Computed values

Formula & Space group & System & Functional & Result & experiment \\
\hline
Rh2PtZn intermetallic & C2/m, monoclinic & - & r2SCAN & E_hull 82 meV per atom; crystal binding energy relative to isolated atoms 4.74 eV/atom; DOS at the Fermi level 0.89 per eV per atom; unrenormalised electronic heat capacity coefficient 8.40 mJ/(mol K²); density ρ 13.83 g/cm3; spin-orbit-corrected formation energy per atom -0.232 eV/atom & - \\
holmium iron antimonide Ho6FeSb2 & P-62m, hexagonal & - & r²SCAN+rVV10 & DOS at the Fermi level 0.79 per eV per atom; unrenormalised electronic heat capacity coefficient 16.74 mJ/(mol K²); density ρ 9.10 g/cm3; net non-4f magnetic moment 0.12 μB per formula unit; spin-orbit-corrected formation energy per atom -0.649 eV/atom & density = 8.928 g/cm³ (Fe2P type, powder, directly measured, not X-ray density) \\
bismuth rhodium selenide BiRhSe & P2_13, cubic & - & r2SCAN & vibrational contribution to the entropy at 50 K 10.8 J/(mol K); vibrational contribution to the entropy at 100 K 36.6 J/(mol K); vibrational contribution to the entropy at 200 K 78.3 J/(mol K); vibrational contribution to the entropy at 298 K 106.2 J/(mol K); vibrational contribution to the entropy at 600 K 157.2 J/(mol K); vibrational contribution to the entropy at 1000 K 195.0 J/(mol K) & - \\
aluminum vanadium telluride AlV2Te4 & Fd-3m, cubic & - & r²SCAN+rVV10 & E_hull 26 meV per atom; crystal binding energy relative to isolated atoms 3.93 eV/atom; DOS at the Fermi level 0.29 per eV per atom; unrenormalised electronic heat capacity coefficient 4.76 mJ/(mol K²); density ρ 5.62 g/cm3; spin-orbit-corrected formation energy per atom -0.544 eV/atom & - \\
ordered BaPd3Sb0.5P0.5 & R-3m, rhombohedral & - & r2SCAN & E_hull 18 meV per atom; crystal binding energy relative to isolated atoms 4.23 eV/atom; DOS at the Fermi level 0.51 per eV per atom; unrenormalised electronic heat capacity coefficient 6.00 mJ/(mol K²); density ρ 7.98 g/cm3; spin-orbit-corrected formation energy per atom -0.766 eV/atom & - \\
Ti5CrRu6 intermetallic & Immm, orthorhombic & - & r2SCAN & E_hull 26 meV per atom; crystal binding energy relative to isolated atoms 6.06 eV/atom; DOS at the Fermi level 0.35 per eV per atom; unrenormalised electronic heat capacity coefficient 9.8 mJ/(mol K²); density ρ 8.72 g/cm3 & - \\
tantalum molybdenum gallium carbide TaMo3Ga2C2 & P3m1, trigonal & - & r2SCAN & E_hull 69 meV per atom; crystal binding energy relative to isolated atoms 5.95 eV/atom; DOS at the Fermi level 0.53 per eV per atom; unrenormalised electronic heat capacity coefficient 10.08 mJ/(mol K²); density ρ 9.72 g/cm3; spin-orbit-corrected formation energy per atom -0.234 eV/atom & - \\
SrNi5Ge2 & Immm & - & r2SCAN & E_hull 98 meV per atom; crystal binding energy relative to isolated atoms 4.35 eV/atom; DOS at the Fermi level 0.59 per eV per atom; unrenormalised electronic heat capacity coefficient 11.20 mJ/(mol K²); density ρ 7.50 g/cm3 & - \\
TiNi2Zn3 intermetallic & Fd-3m, cubic & - & r2SCAN & E_hull 57 meV per atom; crystal binding energy relative to isolated atoms 3.33 eV/atom; DOS at the Fermi level 0.37 per eV per atom; unrenormalised electronic heat capacity coefficient 5.28 mJ/(mol K²); density ρ 7.45 g/cm3 & - \\
Y6MnSn2 intermetallic & P-62m, hexagonal & (10-10) slab, 14.0 Å film & PBEsol+DMFT & electronic specific-heat coefficient γ 44.271 mJ/(mol K²) & - \\
YAg4Al2 & I4/mmm & - & r2SCAN & E_hull 38 meV per atom; crystal binding energy relative to isolated atoms 3.51 eV/atom; DOS at the Fermi level 0.38 per eV per atom; unrenormalised electronic heat capacity coefficient 6.23 mJ/(mol K²); density ρ 7.46 g/cm3 & - \\
ScMg2Pt2 intermetallic & Pmmn, orthorhombic & - & r2SCAN & E_hull 77 meV per atom; crystal binding energy relative to isolated atoms 4.66 eV/atom; DOS at the Fermi level 0.44 per eV per atom; unrenormalised electronic heat capacity coefficient 5.15 mJ/(mol K²); density ρ 8.37 g/cm3; spin-orbit-corrected formation energy per atom -0.867 eV/atom & - \\
Th2Ni17-type Lu2Co17 & - & - & r2SCAN & E_hull 0.0 meV per atom; crystal binding energy relative to isolated atoms 4.77 eV/atom; DOS at the Fermi level 0.86 per eV per atom; unrenormalised electronic heat capacity coefficient 38.4 mJ/(mol K²); density ρ 9.61 g/cm3 & density = 9.29 g/cm³ (Th2Ni17 type, X-ray density) \\
manganese cobalt boride Mn2CoB2 & Cmmm, orthorhombic & - & r²SCAN, harmonic & S_vib(298 K, r2SCAN) 84.0 J/(mol K); highest optical phonon frequency at the Gamma point calculated with r2SCAN without LO/TO splitting 837 cm^-1; largest imaginary phonon frequency (r2SCAN, given as negative, 0 if none) 0 cm^-1; min ω_opt(Γ) (r2SCAN, < 0 if imaginary) 238 cm^-1; mode-averaged phonon frequency ω_avg from the r2SCAN meta-GGA 382 cm^-1; r2SCAN ZPE 71.1 meV per atom & - \\
Zr3PtPd2Al3 intermetallic & P-62m, hexagonal & - & PBEsol+DMFT & electronic specific-heat coefficient γ 15.021 mJ/(mol K²) & - \\
KF·2H2O & Pmc2_1, orthorhombic & - & r²SCAN+rVV10 & vibrational contribution to the entropy at 50 K 15.2 J/(mol K); vibrational contribution to the entropy at 100 K 47.2 J/(mol K); vibrational contribution to the entropy at 200 K 101.6 J/(mol K); vibrational contribution to the entropy at 298 K 144.0 J/(mol K); vibrational contribution to the entropy at 600 K 234.4 J/(mol K); vibrational contribution to the entropy at 1000 K 312.0 J/(mol K) & standard entropy = 36 cal/(mol K) for KF(H2O)2 (298 K) \\
magnesium hafnium carbide MgHf2C & R-3m, rhombohedral & - & r2SCAN & E_hull 29 meV per atom; crystal binding energy relative to isolated atoms 6.07 eV/atom; DOS at the Fermi level 0.49 per eV per atom; unrenormalised electronic heat capacity coefficient 4.64 mJ/(mol K²); density ρ 9.06 g/cm3; spin-orbit-corrected formation energy per atom -0.556 eV/atom & - \\
SrCaMgAsP & Cmc2_1, orthorhombic & - & r²SCAN+rVV10 & CV at 50 K 32.0 J/(mol K); CV at 100 K 74.0 J/(mol K); CV at 200 K 106.5 J/(mol K); CV at 298 K 116.0 J/(mol K); CV at 600 K 122.5 J/(mol K); CV at 1000 K 124.0 J/(mol K) & - \\
MgHfNi2 & P4/mmm & - & PBEsol+DMFT & electronic specific-heat coefficient γ 7.764 mJ/(mol K²) & - \\
Pd3Cu13 intermetallic & Amm2, orthorhombic & - & r2SCAN & E_hull 13 meV per atom; crystal binding energy relative to isolated atoms 4.00 eV/atom; DOS at the Fermi level 0.29 per eV per atom; unrenormalised electronic heat capacity coefficient 11.0 mJ/(mol K²); density ρ 9.77 g/cm3 & - \\
barium nickel tin oxide Ba3NiSn2O9 & P-3m1, trigonal & - & r²SCAN+U & E_hull 117 meV per atom; DOS at the Fermi level 0.34 per eV per atom; unrenormalised electronic heat capacity coefficient 12.0 mJ/(mol K²); density ρ 6.98 g/cm3; spin-orbit-corrected formation energy per atom -2.207 eV/atom & - \\
Ca3Ti3Cu4 & Pmmn & - & PET-MAD, harmonic, on a structure that the potential relaxed and DFT didn't & ω_upper/ω_lower of the lowest phonon gap (MLIP, 1 if none) 1; zero-point vibrational energy (ZPVE) from a machine-learning interatomic potential 27.9 meV per atom; vibrational entropy at 298 K from a machine-learning potential 361 J/(mol K) & - \\
strontium molybdenum oxide Sr2MoO4 & Immm, orthorhombic & - & r²SCAN+U & E_hull 7 meV per atom; DOS at the Fermi level 0.10 per eV per atom; unrenormalised electronic heat capacity coefficient 1.61 mJ/(mol K²); density ρ 5.56 g/cm3 & Sr2MoO4 (I4/mmm): Sommerfeld coefficient = 11.97 mJ/(mol K²) (below 10 K, by heat-pulse calorimetry, on a polycrystal) \\
Y3Al2 intermetallic & P4_2/mnm, tetragonal & - & r2SCAN & Cp(300 K) 123.0 J/(mol K); specific heat c at T = 300 K 0.383 J g⁻¹ K⁻¹; electronic specific heat Cel 3.0 J/(mol K) & - \\